## Zr₃AuC in #63
r²SCAN results
modulus of rigidity: 72.8 GPa
E-modulus: 188 GPa
negative ratio of transverse to axial strain: 0.29
theoretical density: 8.83 g cm⁻³
bulk modulus B: 148 GPa
universal anisotropy index A^U: 0.19

## SrP₂ in #14
r²SCAN+rVV10 results
modulus of rigidity: 28 GPa
E-modulus: 71 GPa

## Sr₉Nb₇O₂₄ in #148
r²SCAN results
modulus of rigidity: 75 GPa
E-modulus: 195 GPa

## CaCuV2O7 in P2/c
r²SCAN+U results
modulus of rigidity: 30 GPa
E-modulus: 80 GPa

## cristobalite-type BPO4 in I-4
r²SCAN results
modulus of rigidity: 66.1 GPa
E-modulus: 148 GPa
negative ratio of transverse to axial strain: 0.12
theoretical density: 2.79 g cm⁻³
bulk modulus B: 59.6 GPa
universal anisotropy index A^U: 0.74
experiment: density = 2.76 g/cm³ (high-cristobalite type, flotation), bulk modulus = 56 GPa (powder, high-pressure X-ray diffraction)

## SrLaC₄ in #12
r²SCAN results
modulus of rigidity: 33.9 GPa
E-modulus: 88.1 GPa
negative ratio of transverse to axial strain: 0.30
theoretical density: 4.25 g cm⁻³
bulk modulus B: 70.3 GPa
universal anisotropy index A^U: 4.1

## Pd₈BiP₂ in #12
r²SCAN results
modulus of rigidity: 35.6 GPa
E-modulus: 98.9 GPa
negative ratio of transverse to axial strain: 0.39
theoretical density: 10.7 g cm⁻³
bulk modulus B: 149 GPa
universal anisotropy index A^U: 0.99

## ScPtIn₂ in #63
r²SCAN results
modulus of rigidity: 33.6 GPa
E-modulus: 91.3 GPa
negative ratio of transverse to axial strain: 0.36
theoretical density: 9.45 g cm⁻³
bulk modulus B: 108 GPa
universal anisotropy index A^U: 2.8

## SrCr₆Ge₆ in #38
r²SCAN results
modulus of rigidity: 69.6 GPa
E-modulus: 162 GPa
negative ratio of transverse to axial strain: 0.16
theoretical density: 6.42 g cm⁻³
bulk modulus B: 78.2 GPa
universal anisotropy index A^U: 0.24

## HoSI in #59
r²SCAN+rVV10 results
modulus of rigidity: 15.9 GPa
E-modulus: 38.6 GPa
negative ratio of transverse to axial strain: 0.21
theoretical density: 5.37 g cm⁻³
bulk modulus B: 15.4 GPa
universal anisotropy index A^U: 3.0

## C₁₀H₂₈Cl₂N₂O₂S₂ in #2
r²SCAN+rVV10 results
modulus of rigidity: 6.0 GPa
E-modulus: 15.9 GPa
negative ratio of transverse to axial strain: 0.32
theoretical density: 1.40 g cm⁻³
bulk modulus B: 13.9 GPa
universal anisotropy index A^U: 1.1

## SnP₇ in #14
r²SCAN results
modulus of rigidity: 22.8 GPa
E-modulus: 55.3 GPa
negative ratio of transverse to axial strain: 0.21
theoretical density: 3.14 g cm⁻³
bulk modulus B: 28.9 GPa
universal anisotropy index A^U: 1.7

## Sc3Zr2 in Cmcm
r²SCAN+rVV10 results
modulus of rigidity: 39 GPa
E-modulus: 100 GPa

## La2Ir2Cu in Immm
r²SCAN results
modulus of rigidity: 23.5 GPa
E-modulus: 65.9 GPa
negative ratio of transverse to axial strain: 0.40
theoretical density: 11.3 g cm⁻³
bulk modulus B: 111 GPa
universal anisotropy index A^U: 1.7

## La₈Cu₂In in #12
r²SCAN results
modulus of rigidity: 14.6 GPa
E-modulus: 38.5 GPa
negative ratio of transverse to axial strain: 0.32
theoretical density: 6.60 g cm⁻³
bulk modulus B: 35.2 GPa
universal anisotropy index A^U: 0.89

## Y₆Se₃S₂ in #166
r²SCAN+rVV10 results
modulus of rigidity: 40.5 GPa
E-modulus: 104 GPa
negative ratio of transverse to axial strain: 0.29
theoretical density: 5.27 g cm⁻³
bulk modulus B: 81.2 GPa
universal anisotropy index A^U: 1.7